DFT results

Crystal	Space group	System	expt.	Theory	Remark	Result
In4Se3 (tetraindium triselenide)	Pnnm, orthorhombic	at a temperature of 300 K	-	r²SCAN+rVV10	-	phonon frequency at 50% of cumulative κ_lat (grain size 100 nm) 28 cm^-1; phonon frequency at 90% of cumulative κ_lat (grain size 100 nm) 75 cm^-1
Ti2PdZn5	I4/mmm, tetragonal	-	-	DFT (r2SCAN)	-	DOS at the Fermi level 0.34 per eV per atom
TiOF	P41212	-	-	hybrid DFT (HSE06)	-	theoretical band-gap energy 2.6 eV
γ-triphosphorus pentanitride	Imm2, orthorhombic	-	-	DFT (r2SCAN)	-	rms vibrational amplitude of phosphorus along a single axis at T = 298 K 0.051 Å; rms vibrational amplitude of nitrogen along a single axis at T = 298 K 0.063 Å
Sr2MgPd3Sn4	P-4m2	-	-	DFT (r2SCAN)	-	400–700 nm absorption cross section per volume of a sphere in water in the small-particle limit 33 μm²/μm³; 700–1350 nm absorption cross section per volume of a sphere in water in the small-particle limit 5.6 μm²/μm³
HfZrTiTe6	P3m1, trigonal	-	-	r²SCAN+rVV10	-	E_f -1.0 eV atom⁻¹
Fe2P-type Pt2Ge	-	-	-	HSE06 + SOC	-	S (undoped, τ ∝ 1/DOS, 300 K) -3 uV/K; S (undoped, τ ∝ 1/DOS, 600 K) -6 uV/K; S (undoped, τ ∝ 1/DOS, 900 K) -8 uV/K
Be2GeSiN4	I-4, tetragonal	at a temperature of 600 K	-	DFT (r2SCAN)	-	lattice contribution to the thermal conductivity parallel to a 34 W/m·K; phonon thermal conductivity along b 34 W/m·K; c-axis phonon thermal conductivity kph 41 W/m·K
(NH4)2In2B2P4O16(OH)2	P-1, triclinic	-	-	DFT (r2SCAN)	without LO-TO splitting	highest-frequency Γ mode without LO–TO splitting 3612 cm^-1
Ta3Rh4In	Pmma	-	-	DFT (r2SCAN)	-	interband imaginary permittivity ε″ at 3 eV 18; interband imaginary permittivity ε″ at 5 eV 13
SrPdF6	R-3	-	-	evGW0@PBEsol	-	theoretical minimum direct band gap 6.522 eV
ZrGa2-type TiAl2	-	-	-	EAM (force field)	-	lowest optical phonon frequency at Γ (imaginary shown as negative) 201.9 cm^-1
LiBSe2	I-42d, tetragonal	-	-	PBEsol+D3(BJ)	-	average volume per atom 17 Å³/atom
TiAu2Ga	Fm-3m	-	-	DFT (r2SCAN)	-	average volume per atom 17 Å³/atom
FeAuF6	R-3	on the lattice of RuAuF6	-	MACE-MPA-0 (machine-learned potential)	-	lowest optical phonon frequency at Γ (imaginary shown as negative) -82.92 cm^-1
Ni5Ag	P4/mmm, tetragonal	at the lattice parameters of Ni5Cu	-	hybrid DFT (HSE06)	-	magnetic moment 0.6 Bohr magnetons per atom
Sc5As2Te2	Cmce, orthorhombic	-	-	DFT (r2SCAN)	-	Sc 3d electron count per atom (filled states) 2.0; occupied Sc 3d band center relative to the Fermi level -2.28 eV; As 4s electron count per atom (filled states) 1.6; occupied As 4s band center relative to the Fermi level -11.78 eV; As 4p electron count per atom (filled states) 4.0; occupied As 4p band center relative to the Fermi level -3.83 eV
Mn2NiPd8	C2/m	-	-	DFT (r2SCAN)	-	shortest Mn–Pd bond length 2.66 Å; shortest Ni–Pd bond length 2.67 Å
Y6C2PSe3	C2/m, monoclinic	-	-	DFT (r2SCAN)	-	Y 4d electron count per atom (filled states) 1.9; C 2p electron count per atom (filled states) 3.4; occupied C 2p band center relative to the Fermi level -1.95 eV; P 3p electron count per atom (filled states) 4.0; occupied P 3p band center relative to the Fermi level -3.11 eV; Se 4p electron count per atom (filled states) 4.7
NiPdPt	Cmcm	-	-	DFT (r2SCAN)	-	electric field gradient Vzz at Ni 1.08 ×10²¹ V/m²; modulus of the nickel nuclear quadrupole coupling e²Qq/h 4.22 MHz; highest Ni NQR frequency 2.11 MHz; electric field gradient Vzz at Pd 1.76 ×10²¹ V/m²; quadrupole asymmetry parameter for palladium 0.00
Pt2Ga2O7	Fd-3m, cubic	-	-	DFT (r2SCAN)	-	B0 225 GPa
Rb3Ag2CeF9	P-3m1	-	-	hybrid DFT (HSE06)	-	theoretical band-gap energy 1.3 eV
RbAuCl4 (rubidium tetrachloroaurate)	C2/c, monoclinic	-	formation enthalpy -1.06 eV/atom (isoperibol solution calorimetry)	PBE0	-	E_f -1.0 eV atom⁻¹
MgSnN2 (magnesium tin nitride)	I-42d, tetragonal	-	-	DFT (r2SCAN)	-	⟨V_Bader⟩(Mg) 5.4 Å3; ⟨V_Bader⟩(Sn) 14.4 Å3; ⟨V_Bader⟩(N) 18.0 Å3
ThNi(101) surface	Pnma, orthorhombic	-	-	DFT (r2SCAN)	-	r2SCAN molecular adsorption energy of NH3 -0.85 eV
Ra2PuO2(PO4)2	C2/m	-	-	hybrid DFT (HSE06)	-	theoretical band-gap energy 3.0 eV
PbAg2GeS3Se	P21, monoclinic	-	-	hybrid DFT (HSE06)	-	theoretical minimum direct band gap 1.961 eV
BaY2Te4	Cmcm	-	BaY2Te4 (Pnma): volume 34.95 Å³/atom (diffraction)	r²SCAN+rVV10	-	average volume per atom 35 Å³/atom
Ca2SnO2Se2	C2/m, monoclinic	-	-	DFT (r2SCAN)	-	electron effective mass along the b axis 0.73 m_e; effective mass mn* for electrons 2° away from the c axis 1.5 m_e; electron mass in a direction 2° away from the perpendicular to the b–c plane 2.8 m_e
CuSi2O5	Pnma, orthorhombic	-	-	hybrid DFT (HSE06)	-	theoretical smallest direct gap 5.00 eV; ρ 2.34 g/cm^3
Sc2Rh3O8	C2/m, monoclinic	-	-	DFT (r2SCAN)	-	magnetic moment 0.1 Bohr magnetons per atom
IrNi2ZnB	P4/mmm, tetragonal	-	-	PET-OMat-S (machine-learned potential)	-	E_f -0.2 eV atom⁻¹